| crystal | space group | case | functional | remark | result | experiment |
|---|---|---|---|---|---|---|
| Ca2AuGa7 | P4mm, No. 99 | - | r²SCAN | - | plasma frequency 4.95 eV; rms Fermi velocity 9.52 ×10⁵ m/s; resistivity times mean free path 20.1 ×10⁻¹⁶ Ω m²; lowest plasma frequency 1.92 eV; highest plasma frequency 5.91 eV; resistivity times mean free path along best axis 14.3 ×10⁻¹⁶ Ω m² | - |
| 2H-WTe2 | - | (0001) biaxial strain, ε = +1.6% | r2SCAN+rVV10 | - | lattice constant a 3.596 Å; lattice constant c 14.10 Å; density 9.235 g/cm³; mean distance to the nearest neighbour 2.733 Å; shortest distance from W to its first shell of neighbours 2.733 Å; longest distance from W to its first shell of neighbours 2.733 Å | unstrained WTe2 (Pmn21): density = 9.4 g/cm³ |
| HP3-SiS2 | - | F on the S site | r2SCAN with HSE06 band edges | - | zero phonon line (electron capture at charge +1) 2.16 eV; relaxation energy (electron capture at charge +1) 1.75 eV; mean phonon energy (electron capture at charge +1) 15 meV; lower bound on the Huang Rhys factor (electron capture at charge +1) 117.0; classical barrier to nonradiative capture (electron capture at charge +1) 0.02 eV | - |
| ScGa7 | Fm-3m, No. 225 | - | r²SCAN | - | nearest neighbours (Ga–Ga) 2.92 Å; nearest neighbours (Sc–Ga) 2.92 Å | - |
| C4H10TeS2Br4 | P1 | - | HSE06 | - | calculated band gap 2.93 eV | - |
| MnAgAuGa | P-4m2, No. 115 | - | r²SCAN | - | calculated band gap 0.00 eV | - |
| BaYAuSe3 | P21/m, No. 11 | - | r2SCAN+rVV10 shifted to the HSE06 gap | - | calculated onset above band gap 0.11 eV; onset of direct absorption at 10 per μm 3.03 eV; direct absorption at 589 nm 2.9 per μm; efficiency of an ideal solar cell 0.5 μm thick by direct absorption 24.9 % | - |
| Cu5AuSn2 | Pmm2 | - | r²SCAN | - | bulk modulus 118 GPa | - |
| NbRh2 | Cmcm, No. 63 | cell parameters taken from WRh2 | LDA | - | density of states within about 0.2 eV of the Fermi level 0.930 states/eV per atom | - |
| AgGaSiTe4 | I-4 | - | DD-r2SCANH with spin-orbit coupling | - | excess of the least direct gap over the band gap by DD-r2SCANH 0.33 eV | - |
| SbAsO5 | P212121 | no spin | r2SCAN+rVV10 | - | volume 12.3 Å³ per atom | SbAsO5 (P212121): volume = 14.04 Å³/atom (diffraction) |
| CaO2 | I4/mmm | - | TPSS | - | calculated band gap 3.34 eV | - |
| K6H2ClF3 | C2/m, No. 12 | - | HSE06 | - | calculated band gap 4.84 eV | - |
| B3 aluminum antimonide (111)B with an ε-Ni3N(0001) overlayer, coincidence cell 2 | - | - | r2SCAN+rVV10 with HSE06 band edges | this method failed a lab check: a barrier's change between two metals on one substrate | electron barrier 1.00 eV; hole barrier 0.551 eV | - |
| Fe2Ir | Cmcm, No. 63 | - | r²SCAN | - | shear modulus 103 GPa; Young's modulus 268 GPa | - |
| KYCuBr6 | C2 | - | r2SCAN+U+rVV10 | - | mean Bader basin volume (K) 22.2 Å³; mean Bader basin volume (Y) 14.8 Å³; mean Bader basin volume (Cu) 12.4 Å³; mean Bader basin volume (Br) 39.7 Å³ | - |
| Sr2CdSb2 | Cmc21, No. 36 | - | GGA-PBEsol | - | lowest optical phonon at the zone centre (negative if imaginary) 50.99 cm⁻¹ | - |
| Ge3As2Te6 | Cm, No. 8 | - | rev-vdW-DF2 | - | net moment 0.00 μB per atom | - |
| ZnSnxSi1−xP2 (x = 0.25) | I-42d, No. 122 | random solid solution | HSE06 | - | calculated band gap with spin-orbit coupling 1.97 eV | - |
| Zr2NbSe4 | C2/m | - | r²SCAN | - | elastic constant (C11) 131 GPa; elastic constant (C12) 49.9 GPa; elastic constant (C13) 57.7 GPa; elastic constant (C22) 123 GPa; elastic constant (C23) 51.2 GPa; elastic constant (C33) 136 GPa | - |
| GeTa2O6 | Cc, No. 9 | - | r²SCAN | - | largest longitudinal e 1.55 C/m²; largest longitudinal d 7.2 pC/N; largest shear d 8.7 pC/N; size of hydrostatic d 6.2 pC/N; largest longitudinal g 18.4 mV m/N; largest thickness coupling k2 2.7 % | - |
| SrCa4O5 | C2/m | atoms: as cut | G₀W₀@r2SCAN | - | calculated band gap by G0W0 6.28 eV | - |
| SnB4O7 | Pmn21 | - | r²SCAN | without LO-TO splitting | top optical phonon 1335 cm⁻¹ | - |
| Y2CoRu | Fm-3m, No. 225 | - | r²SCAN | - | nearest neighbours (Y–Co) 2.95 Å; nearest neighbours (Y–Ru) 2.95 Å | - |